Simulation summary

## SrNi3In2 [P6/mmm]
r²SCAN results
unscreened plasma energy of free electrons: 4.23 eV
least unscreened plasma energy over polarisations: 2.35 eV
lowest plasmon: 6.91 eV
plasmonic quality −ε1/ε2 at 633 nm: 0.66
sunlight absorbed by an opaque piece: 40 %
daylight through a 10 nm film: 50 %

## Al4IrSi2Sr [P4/mmm]
r²SCAN results
unscreened plasma energy of free electrons: 3.45 eV
least unscreened plasma energy over polarisations: 2.94 eV
lowest plasmon: 15.93 eV
sunlight absorbed by an opaque piece: 49 %
daylight through a 10 nm film: 23 %
width of hyperbolic range: 0.00 eV

## Sr2Pt4AuSn3 [P-4m2]
r²SCAN results
unscreened plasma energy of free electrons: 4.72 eV
least unscreened plasma energy over polarisations: 3.53 eV
lowest plasmon: 11.98 eV
plasmonic quality −ε1/ε2 at 633 nm: 0.52
sunlight absorbed by an opaque piece: 37 %
daylight through a 10 nm film: 37 %

## Sr2ZrIr4Ge3 [P-4m2]
r²SCAN results
unscreened plasma energy of free electrons: 3.02 eV
least unscreened plasma energy over polarisations: 2.16 eV
lowest plasmon: 14.97 eV
sunlight absorbed by an opaque piece: 52 %
daylight through a 10 nm film: 35 %
width of hyperbolic range: 0.00 eV

## AlGa2Pd8 [Immm]
r²SCAN results
unscreened plasma energy of free electrons: 4.76 eV
least unscreened plasma energy over polarisations: 4.28 eV
plasmonic quality −ε1/ε2 at 633 nm: 0.27
sunlight absorbed by an opaque piece: 35 %
daylight through a 10 nm film: 22 %
width of hyperbolic range: 0.00 eV

## Ag3PtY4 [P4/mmm]
r²SCAN results
unscreened plasma energy of free electrons: 5.10 eV
least unscreened plasma energy over polarisations: 4.92 eV
lowest plasmon: 11.54 eV
plasmonic quality −ε1/ε2 at 633 nm: 0.63
sunlight absorbed by an opaque piece: 38 %
daylight through a 10 nm film: 53 %

## Ga9Ir2Mg3 [Immm]
r²SCAN results
unscreened plasma energy of free electrons: 4.71 eV
least unscreened plasma energy over polarisations: 3.18 eV
lowest plasmon: 15.18 eV
sunlight absorbed by an opaque piece: 38 %
daylight through a 10 nm film: 17 %
width of hyperbolic range: 0.00 eV

## Zr2IrGe [P21/m]
r²SCAN results
unscreened plasma energy of free electrons: 3.86 eV
least unscreened plasma energy over polarisations: 3.15 eV
lowest plasmon: 17.08 eV
sunlight absorbed by an opaque piece: 46 %
daylight through a 10 nm film: 26 %
width of hyperbolic range: 0.00 eV

## arsenic [P-3m1]
r2SCAN+rVV10 results
unscreened plasma energy of free electrons: 1.68 eV
least unscreened plasma energy over polarisations: 1.60 eV
lowest plasmon: 0.57 eV
interband onset: 1.50 eV
width of clear window above plasmon: 0.94 eV
sunlight absorbed by an opaque piece: 66 %

## MoZr3 [Imm2]
r²SCAN results
unscreened plasma energy of free electrons: 4.45 eV
least unscreened plasma energy over polarisations: 3.49 eV
lowest plasmon: 10.19 eV
sunlight absorbed by an opaque piece: 38 %
daylight through a 10 nm film: 21 %
width of hyperbolic range: 0.00 eV

## MgNi3C [Pm-3m]
r²SCAN results
unscreened plasma energy of free electrons: 3.43 eV
lowest plasmon: 16.39 eV
plasmonic quality −ε1/ε2 at 633 nm: 0.01
sunlight absorbed by an opaque piece: 46 %
daylight through a 10 nm film: 35 %
mean interband ε2 from 800 to 2500 nm: 33
observed: plasma energy = 2.11 eV (polycrystal, 300 K, Drude-Lorentz fit to infrared conductivity)

## Bi2La4SeTe [P2/m]
r2SCAN+rVV10 results
unscreened plasma energy of free electrons: 3.35 eV
least unscreened plasma energy over polarisations: 3.20 eV
lowest plasmon: 1.17 eV
width of clear window above plasmon: 0.00 eV
sunlight absorbed by an opaque piece: 63 %
daylight through a 10 nm film: 47 %